DFT results

Crystal, Space group, System, Theory, Remark, Result, expt.
LiAl(PO4)F, P-1, -, DFT-r2SCAN, -, energy above the ground-state hull 0.0 meV per atom; cohesive energy (E_coh) 5.57 eV atom⁻¹; density 3.11 g/cm³, "density 3.11 g/cm³ (amblygonite, measured specific gravity, natural mineral)"
MnSn2, I4/mmm, -, DFT (LDA), not the ground state, V/N 20.3 A^3/atom, MnSn2 (I4/mcm): volume 20.13 Å³/atom (diffraction)
Hf3Pb2, "P4/mbm, No. 127", -, DFT-r2SCAN, -, C33 152.2 GPa; C44 69.70 GPa; Poisson's ratio (Hill) 0.300; longitudinal sound speed in the polycrystalline material 3.621 km s⁻¹; S-wave velocity of the polycrystalline material 1.934 km s⁻¹; Debye temperature from elastic constants 225.8 K, -
LaLuNiCu, "Amm2, No. 38", -, SCAN, doubtful: it includes the strain energy of another functional's geometry, ΔHf -0.30 eV atom⁻¹, -
MgZn4SSe4, "R3m, No. 160", at 4.5 GPa, DFT-r2SCAN, -, min. optical phonon freq. at Γ (imag. as negative) 31.90 cm⁻¹; mean high-frequency relative permittivity 5.723; long-wavelength index of refraction (isotropic average) 2.392; optical anisotropy Δn (ne − no) -0.025, -
Hf2Zr2MnFe3, "P4/mmm, No. 123", "(4,4) superlattice", BEEF-vdW, doubtful: it includes the strain energy of another functional's geometry, ΔHf -0.23 eV atom⁻¹, -
YSc5Ni4, "P4/mmm, No. 123", -, DFT-r2SCAN, -, 4d-projected local density of states at the Fermi level per eV per yttrium atom 1.53; 3d-projected local density of states at the Fermi level per eV per scandium atom 0.70; 3d-projected local density of states at the Fermi level per eV per nickel atom 0.47, -
C19H9F6O3P, R-3c, "H vacancy, site 18e at 0.41 0 0.25, in equilibrium with the phases into which the crystal would decompose", r2SCAN+rVV10 with HSE06 band edges, further charges may be stable, formation energy E_f of the defect with charge 0 for a Fermi level at the top of the valence band 2.36 eV, -
Ti4Cr2In5, "P2/m, No. 10", -, DFT-r2SCAN, -, DOS at EF 0.45 per eV per atom, -
Li2PdSn, "Fm-3m, No. 225", -, r2SCAN+rVV10, -, K0 67 GPa, -
ScPdPtAg, "Pmmm, No. 47", -, DFT-r2SCAN, -, Bader volume averaged over Sc sites 9.9 Å³; Bader volume averaged over Pd sites 17.8 Å³; Bader volume averaged over Pt sites 21.1 Å³; Bader volume averaged over Ag sites 16.4 Å³, -
ordered Cs0.5Rb1.5S, "P-4m2, No. 115", -, DFT (LDA), -, ΔHf -1.14 eV atom⁻¹, -
Ni4IrPt3, C2/m, -, DFT-r2SCAN, -, magnitude of the Ni spin magnetic moment with spin-orbit coupling 0.91 Bohr magnetons; magnitude of the Ir spin magnetic moment with spin-orbit coupling 0.78 Bohr magnetons; magnitude of the Pt spin magnetic moment with spin-orbit coupling 0.36 Bohr magnetons; total spin moment (SOC included) 5.24 μB per formula unit, -
TaPt2S3Se3, P3m1, "neutral S-on-Se antisite (site 2 of 3), 36-atom cell", HSEsol, -, D(E) averaged from about 0.4 eV below to about 0.4 eV above EF 0.176 states/eV per atom, -
PbSe2 (lead diselenide), "C2/m, No. 12", -, r2SCAN+rVV10, -, calculated minimum direct band gap 0.70 eV; calculated fundamental gap including spin–orbit effects 0.52 eV, -
ordered Ga0.5In0.5As, "R-3m, No. 166", -, DFT-r2SCAN, -, (ρλ)_ab 8.526 10⁻¹⁶ Ω m²; (ρλ)_c 9.014 10⁻¹⁶ Ω m², -